Calculated properties

- Pd2AuZn in #225: r²SCAN volume 15.3 Å3/atom
- NbW3Se5Te3 in P3m1, +3% uniaxial strain along [0001]: r2SCAN+rVV10 volume 23.4 Å3/atom
- Ta3Mo2WB6 in #5: PET-OMat-S (machine-learned potential) volume 10.9 Å3/atom
- Tl3Co2Cl8 in C2/m: r2SCAN+U+rVV10 volume 27.6 Å3/atom
- MgCo6Zn6 in #71: r²SCAN volume 13.2 Å3/atom
- InAlP2 in I-42d: HSEsol volume 22.4 Å3/atom
- α-cristobalite silicon(IV) oxide in #92: r2SCAN-L volume 13.9 Å3/atom; vs lab value: volume = 14.36 Å³/atom (301 K, diffraction)
- Na4Bi3MnSe8 in #166: r2SCAN+rVV10 volume 25.2 Å3/atom